First-principles data

| compound | symmetry | system | theory | remark | result | experiment |
|---|---|---|---|---|---|---|
| monoclinic La$_3$AlCrS$_7$ | P2$_1$ | - | r²SCAN | - | √⟨u²⟩ per Cartesian component for La at 298 K 0.094 angstrom; √⟨u²⟩ per Cartesian component for Al at 298 K 0.092 angstrom; √⟨u²⟩ per Cartesian component for Cr at 298 K 0.099 angstrom; √⟨u²⟩ per Cartesian component for S at 298 K 0.097 angstrom | - |
| tetragonal Ni$_2$IrInB | P4/mmm | - | r²SCAN | - | number of electrons in occupied 5p states per In atom 2.2; DOS-weighted average of E − E$_F$ over occupied In 5p states -4.21 eV; number of electrons in occupied 2p states per B atom 2.7; DOS-weighted average of E − E$_F$ over occupied B 2p states -5.23 eV | - |
| Mn4Ta2O9 | P-3c1 | - | r²SCAN+U | - | bulk elastic modulus 159 GPa | bulk modulus = 153.3 GPa (powder, high-pressure synchrotron XRD) |
| orthorhombic Sc$_8$InAl$_2$ | Immm | - | r²SCAN | - | resistivity–mean free path product along the worst axis 104 ×10⁻¹⁶ Ω m² | - |
| trigonal YCoTeO$_6$ | P$\bar{3}$1c | at 600 K | r²SCAN+U | - | phonon frequency at 50% of cumulative κ$_{lat}$ (grain size 100 nm) 99 cm⁻¹; phonon frequency at 90% of cumulative κ$_{lat}$ (grain size 100 nm) 262 cm⁻¹ | - |
| orthorhombic La$_3$Y$_3$Li$_3$Mg$_2$Al | Imm2 | on the lattice of La3Y3Zn3Mg2Al | r²SCAN | without LO-TO splitting | highest optical phonon frequency at Γ 310 cm⁻¹ | - |
| ZnB2O4 | I-42d | - | r²SCAN | - | calculated direct gap E$_g$^dir 4.32 eV | - |
| rhombohedral Ba$_3$MgIrO$_6$ | R$\bar{3}$c | Mössbauer hyperfine parameters of 193Ir | r²SCAN | - | δ$_{IS}$ (Ir, rel. to Ir metal) -0.76 mm/s | - |
| 1L-GeS/1L-PdS$_2$ | - | - | r²SCAN+rVV10 | - | areal binding energy 18.4 meV/Å²; interlayer distance 3.09 angstrom; interfacial dipole step ΔV -0.0155 eV | - |
| Ag2GaAlO4 | P-3m1 | Dy on Ag's site, in equilibrium with the phases into which the crystal would decompose | r²SCAN with HSE06 band edges | further charges may be stable | energy of formation for net charge +2 with the electron chemical potential at the VBM 2.66 eV; energy of formation for net charge +1 with the electron chemical potential at the VBM 4.65 eV; energy of formation for net charge 0 with the electron chemical potential at the VBM 7.00 eV | - |
| monoclinic Ti$_2$Te$_3$S | Pm | - | r²SCAN+rVV10 | - | stiffness coefficient c$_{44}$ 13.4 GPa; stiffness coefficient c$_{55}$ 10.1 GPa; stiffness coefficient c$_{66}$ 36.0 GPa; stiffness coefficient c$_{15}$ -3.5 GPa; stiffness coefficient c$_{25}$ 3.8 GPa; stiffness coefficient c$_{35}$ -0.4 GPa | - |
| rhombohedral Mg$_2$CdZn$_2$Se$_5$ | R3m | +0.5% biaxial strain in the (0001) plane | PBEsol | - | lowest ω$_{opt}$(Γ) (< 0 if imaginary) 30.56 cm⁻¹ | - |
| Y2S3 | Pnma | - | r²SCAN with spin–orbit coupling | The undoped crystal's own electrons and holes change the coefficient by 10 μV/K or more up to 10¹⁸ per cm³ at 900 K, and the second set's often at heavier doping and lower temperature too. Those values hang on the gap, and on giving electrons and holes the same relaxation time. r2SCAN usually makes a gap too narrow. HSE06 gives these bands a gap of 1.44 eV | intrinsic Seebeck coefficient at 600 K -324 μV/K; intrinsic Seebeck coefficient at 900 K -295 μV/K | - |
| rhombohedral Ba$_6$IrPtAu$_2$ | R3 | - | r²SCAN | - | mean Bader atomic volume of barium 36.3 Å³; mean Bader atomic volume of iridium 45.2 Å³; mean Bader atomic volume of platinum 45.5 Å³; mean Bader atomic volume of gold 49.1 Å³ | - |
| rhombohedral Ta$_3$Cu$_2$C$_2$ | R$\bar{3}$m | - | r²SCAN | - | total magnetic moment per atom 0.00 μB per atom | - |
| cubic Er$_3$Ni$_6$Si$_2$ | Im$\bar{3}$m | - | r²SCAN | - | wavelength of the reflectance dip 420 nm; reflectivity at the dip wavelength 42 % | - |
| tetragonal Rh$_3$PdPt$_4$ | I4/mmm | - | r²SCAN | - | calculated VBM–CBM gap 0.00 eV | - |
| hexagonal ZrAgAl(10$\bar{1}$0) slab | P$\bar{6}$2m | 11.7 Å film | r²SCAN | - | electronic DOS in a window of about ±0.2 eV centered on the Fermi energy 0.752 states/eV per atom | - |
| tetragonal SrCuSn$_3$ | I4mm | - | r²SCAN | - | enthalpy of formation -0.34 eV atom⁻¹ | - |
| monoclinic SrMgP$_3$O$_2$N$_5$ | P2$_1$/c | N-on-O antisite (NO), site 4e at 0.21 0.09 0.13 | r²SCAN with HSE06 band edges | - | zero-phonon line (ZPL) for electron capture at q = 0 4.51 eV; E$_{rel}$ (e⁻ capture at q = 0) 1.09 eV; ⟨ħω⟩ (e⁻ capture, initial q = 0) 82 meV; S (Huang–Rhys, lower bound) for e⁻ capture at q = 0 13.3; classical NMP barrier (e⁻ capture, initial charge state 0) 2.68 eV; luminescence band maximum for radiative capture of an electron by the defect with charge 0 3.42 eV | - |
| Zn0.875Mg0.125Se0.9375Te0.0625/AlP0.8125Sb0.1875 on GaAs(110) | - | - | HSE06 with spin–orbit coupling | this method failed a lab check: barrier for electrons | CBM of AlP$_{0.8125}$Sb$_{0.1875}$ relative to Zn$_{0.875}$Mg$_{0.125}$Se$_{0.9375}$Te$_{0.0625}$ -0.085 eV | - |
| triclinic PdScF$_6$ | P$\bar{1}$ | - | r²SCAN | - | calculated direct gap E$_g$^dir 1.01 eV | - |
| monoclinic C$_{16}$H$_{16}$N$_2$O$_4$Se | C2/c | - | r²SCAN+rVV10 | - | average C Bader charge 0.31 e; average H Bader charge 0.15 e; average O Bader charge -1.26 e; average N Bader charge -1.35 e; average Se Bader charge 0.22 e | - |
| PdCu2Au | Fm-3m | - | r²SCAN | elastically unstable | calculated density 13 g cm⁻³ | - |
| 1L-BiOBr in contact with Pb(110) | - | - | r²SCAN+rVV10 | - | work per unit area to rigidly separate the interface 0.283 J/m²; interlayer distance 3.173 angstrom; WF of the contact 3.771 eV; change in E$_{vac}$ after adding the 2D layer 0.619 eV | - |
| monoclinic BaFe$_4$InO$_7$(001) slab | P2$_1$ | O-terminated, with Fe, O and Fe beneath, from the bulk band edges | r²SCAN+U | - | E$_{vac}$ − E$_{CBM}$ 3.97 eV | - |
| 4H-silicon carbide | - | Cl-P pair (ClC–PSi) | r²SCAN | Cl_C–P_Si(+4) may not be converged | lowest energy found at a separation of 3.61 Å relative to the nearest-neighbor pair (charge state +4) -0.70 eV; lowest energy found at a separation of 3.62 Å relative to the nearest-neighbor pair (charge state +4) -0.73 eV | - |
| Pb2SnBr6 | R-3m | Ge substituting for Sn, 1 in 4 | rVV10 | - | length of lattice vector a 4.409 angstrom; unit-cell parameter c 55.81 angstrom; mean distance between the dopant and its 6 nearest neighbours 2.920 angstrom; atomic volume change ΔΩ/Ω$_0$ -0.770 % | - |
| monoclinic BaNpO$_2$(PO$_4$)·H$_2$O | P2$_1$/c | - | r²SCAN | - | average volume per atom 13.0 A^3/atom | volume = 13.16 Å³/atom (diffraction) |
| orthorhombic Ca$_2$Al$_2$Sn$_2$O$_9$ | Pbcn | Al vacancy (VAl), in the growth that favours it most | r²SCAN with HSE06 band edges | further charges may be stable | energy of formation for net charge -3 with the electron chemical potential at the VBM 14.11 eV | - |
| film of crystalline Ta$_3$Ni on HfO$_2$, with 4.5 O/nm² at the interface | - | - | r²SCAN | a learned potential made the glass | separated-electrode WF 4.780 eV; unrelaxed W$_{ad}$ 3.302 J/m² | - |
| In4As2PSb | I-4 | - | HSE06 | - | average volume per atom 29.3 A^3/atom | - |